DFT results

r²SCAN+rVV10 run on Ga₂ZrBr₄Cl₂ in C2/m, No. 12 finished: m_e* = 1.50 m0
r²SCAN+D3(BJ) run on BeHg₃S₂Se₂ in Fmm2, No. 42 finished: calculated E_g^dir = 0.601 eV
DFT-r2SCAN run on Ti₂TaAl₃ in Cmmm, No. 65, -3.6% [100] uniaxial strain, lateral dimensions fixed finished: reflectance at 589 nm = 50.29 %, refractive index at 589 nm = 2.910, extinction coefficient k at 589 nm = 2.851, refractive index at 193 nm = 2.121, extinction coefficient k at 193 nm = 2.256
the RPA on a second structure type (on r²SCAN's orbitals) run on AcOF (actinium oxyfluoride) in F-43m, No. 216 finished: RPA relative energy of the PbFCl-type structure = 51 meV/atom, magnitude of the RPA energy difference from the PbFCl-type phase = 51 meV/atom
r²SCAN+U run on Fe₂TiO₄ (iron orthotitanate) in C2/c, No. 15 (remark: One structure of this formula that might lie lower, Fe2TiO4 (from the Materials Project, space group Cm, with 56 atoms in its primitive cell), went uncalculated, so the energy above the hull may be too low) finished: formation energy relative to the convex hull = 20 meV/atom
r²SCAN+rVV10 run on Bi₃S₄ in C2/m, No. 12 finished: absorption cross section per unit volume of a small sphere in water from 400 to 700 nm = 7.3 μm²/μm³, absorption cross section per unit volume of a small sphere in water from 700 to 1350 nm = 5.5 μm²/μm³
DFT-PBEsol run on Np (neptunium) in P4/nmm, No. 129, +2% (001) biaxial strain (remark: without LO-TO splitting) finished: highest-frequency Γ mode without LO–TO splitting = 134 cm^-1
r²SCAN+rVV10 and r²SCAN run on TiP₂Se₆ in R3, No. 146 finished: maximum thickness-shear-mode (TSM) coupling coefficient k² = 0.2 %, thin-film piezo coefficient e31f (max.) = 0.10 C m⁻², highest piezoelectric harvester figure of merit = 0.08 GPa